Formula; Space group; System; experimental value; Functional; Remark; Result
Rb₃ErY₂Se₆; C2/m; -; -; r2SCAN+rVV10; 4f levels left out; theoretical lowest direct bandgap 2.76 eV
Rb₂Y₂US₆; C2/m; -; -; HSE; -; theoretical lowest direct bandgap 2.85 eV
Zn₂Ga₂O₅; R3m; -; -; HSE; -; "theoretical lowest direct bandgap 3.00 eV; bandgap calculated with spin–orbit coupling (SOC) 2.99 eV"
CsSnGeSiP3; C2/m; -; -; HSE; -; theoretical lowest direct bandgap 1.99 eV
Rb5Li6B11O22; C2; -; -; HSE; -; "theoretical lowest direct bandgap 6.25 eV; bandgap calculated with spin–orbit coupling (SOC) 6.09 eV"
NiTe₂O₅; Pnma; -; -; r2SCAN+U; -; theoretical lowest direct bandgap 3.10 eV
chalcopyrite AgGaS2; I-42d; -; band gap 2.7 eV (77 K, photoluminescence excitation), band gap 2.68 eV (chalcopyrite), density 4.72 g/cm³ (chalcopyrite, X-ray); HSE06+D3; -; "theoretical lowest direct bandgap 2.36 eV; bandgap calculated with spin–orbit coupling (SOC) 2.35 eV; density 4.81 g/cm³; formation energy ΔEcp relative to the most competing phases -72 meV/atom"
SnC₅ONH₄SCl; P1̄; -; -; HSE; -; "theoretical lowest direct bandgap 3.42 eV; bandgap calculated with spin–orbit coupling (SOC) 3.33 eV; theoretical lowest direct bandgap including spin-orbit interaction 3.42 eV"
TlIn₂GaF₆; R3̄; -; -; HSE; -; "theoretical lowest direct bandgap 3.67 eV; bandgap calculated with spin–orbit coupling (SOC) 3.32 eV; theoretical lowest direct bandgap including spin-orbit interaction 3.56 eV"
C₁₂H₉Br₂IN₂Zn; P1̄; -; -; HSE; -; "theoretical lowest direct bandgap 2.63 eV; bandgap calculated with spin–orbit coupling (SOC) 2.56 eV; theoretical lowest direct bandgap including spin-orbit interaction 2.56 eV"
CsGeBr₃; Cmc2₁; -; -; HSE06+D3; -; "theoretical lowest direct bandgap 1.40 eV; bandgap calculated with spin–orbit coupling (SOC) 1.31 eV; density 4.33 g/cm³; formation energy ΔEcp relative to the most competing phases -26 meV/atom"
Cs₄CuAgP₂; C2/m; -; -; HSE; -; "theoretical lowest direct bandgap 1.67 eV; bandgap calculated with spin–orbit coupling (SOC) 1.56 eV"
Ba4Pu3O10; C2/m; -; -; r2SCAN+U; -; "theoretical lowest direct bandgap 1.86 eV; bandgap calculated with spin–orbit coupling (SOC) 1.57 eV"
Ti₂RuO₆; P4₂/mnm; -; -; r2SCAN+U; -; theoretical lowest direct bandgap 1.82 eV
Li₂SnN₂; P3̄m1; -; -; r²SCAN; -; theoretical lowest direct bandgap 2.78 eV
CuCo₄GaSe₈; F4̄3m; -; -; HSE; -; "theoretical lowest direct bandgap 1.50 eV; bandgap calculated with spin–orbit coupling (SOC) 0.80 eV; theoretical lowest direct bandgap including spin-orbit interaction 1.35 eV"
sulvanite Cu₃NbS₄; -; at the r2SCAN geometry; -; r2SCANh; -; theoretical lowest direct bandgap 2.94 eV
Cs₃RbRh₂O₆; C2/m; -; -; HSE; -; theoretical lowest direct bandgap 2.04 eV
CdNiMn2O6; R3; -; -; r2SCANh; -; "theoretical lowest direct bandgap 3.18 eV; density 6.15 g/cm³; formation energy ΔEcp relative to the most competing phases 38 meV/atom"
Ba₃SrN₂F₂; R3m; -; -; HSE; -; theoretical lowest direct bandgap 2.06 eV
Ca₅VO₆; C2/m; -; -; HSE; -; "theoretical lowest direct bandgap 3.36 eV; formation energy ΔEcp relative to the most competing phases 26 meV/atom"
La₆Sb₄O₁₂Se₃; Fd3̄m; -; -; HSE; -; "theoretical lowest direct bandgap 1.76 eV; bandgap calculated with spin–orbit coupling (SOC) 1.73 eV; theoretical lowest direct bandgap including spin-orbit interaction 1.73 eV"